DFT results

Task: estimate the r2SCAN+U result for Ca2CoIrO6 (P2_1/c).
Answer: formation energy -2.04 eV atom⁻¹

Q: What does r²SCAN give for Cs3OsF7 (P4/mbm)?
A: The formation energy is -2.60 eV atom⁻¹.

Experimentally, CsH (Fm-3m) has a formation enthalpy of -49.9 kJ/mol (NaCl type, 298 K).
Q: What does PBE+D3 give for rock-salt caesium hydride?
A: The formation energy is -0.22 eV atom⁻¹.

Task: estimate the r²SCAN result for potassium hexafluoroplatinate(V) (R-3).
Answer: formation energy -1.93 eV atom⁻¹

Task: estimate the r2SCAN+rVV10 result for barium manganese tetrafluoride (Cmc2_1).
Answer: formation energy -3.58 eV atom⁻¹

Q: What does HSE give for Pd3B2 (R-3c) (remark: doubtful: it includes the strain energy of another functional's geometry)?
A: The formation energy is -0.24 eV atom⁻¹.

Q: What does GGA-PBEsol give for Y2Hf2Ru3Ir (I4mm)?
A: The formation energy is -0.63 eV atom⁻¹.

Task: estimate the r2SCAN+D4 result for Nb2PtTe6 (C2/m).
Answer: formation energy -0.48 eV atom⁻¹

Task: estimate the r²SCAN result for Y2CoIn (P4/mmm).
Answer: formation energy -0.38 eV atom⁻¹

Task: estimate the vdW-DF-cx result for Al2Se2S (P1) (remark: doubtful: it includes the strain energy of another functional's geometry).
Answer: formation energy -0.97 eV atom⁻¹

Task: estimate the r²SCAN result for Ca8W7TeO32 (P-4).
Answer: formation energy -2.75 eV atom⁻¹

Q: What does r2SCAN+U give for honeycomb layered Na3Co2SbO6?
A: The formation energy is -1.73 eV atom⁻¹.

Task: estimate the r2SCANh result for Bi2BeO4 (Fddd).
Answer: formation energy -1.60 eV atom⁻¹

Q: What does r²SCAN give for LuPdGa (P-62m)?
A: The formation energy is -0.86 eV atom⁻¹.

Q: What does r²SCAN give for Y7ZrW4N16 (R-3m)?
A: The formation energy is -1.27 eV atom⁻¹.

Q: What does HSE give for AuGeSiP3 (Cm)?
A: The formation energy is -0.10 eV atom⁻¹.

Q: What does r²SCAN give for V3Cr3As2 (R32)?
A: The formation energy is -0.25 eV atom⁻¹.

Task: estimate the GGA-PBEsol result for AuInO2 (R-3m).
Answer: formation energy -1.00 eV atom⁻¹

Task: estimate the r²SCAN result for ErSc(BO3)2 (R-3).
Answer: formation energy -3.33 eV atom⁻¹

Q: What does MS1 give for Rb2OsO4 (I-42m) (remark: doubtful: it includes the strain energy of another functional's geometry)?
A: The formation energy is -1.34 eV atom⁻¹.

Q: What does HSE give for LaZnGe (P4/nmm)?
A: The formation energy is -0.45 eV atom⁻¹.

In the lab, NbI5 (phase not stated) shows a formation enthalpy of -268.6 kJ/mol (298 K).
Task: estimate the HSE06+D3 result for niobium(V) iodide (P-1).
Answer: formation energy -0.44 eV atom⁻¹

As measured, PbV2O6 (Pnma) has a formation enthalpy of -1842 kJ/mol (room-temperature solution calorimetry).
Q: What does rSCAN give for lead(II) metavanadate (P-31m) (remark: doubtful: it includes the strain energy of another functional's geometry)?
A: The formation energy is -2.29 eV atom⁻¹.

Experimentally, BaSi2 (Pnma) has a formation enthalpy of -140 kJ/mol (powder, Knudsen effusion vapour pressures).
Task: estimate the r2SCAN-L result for BaSi2 (I41/amd).
Answer: formation energy -0.36 eV atom⁻¹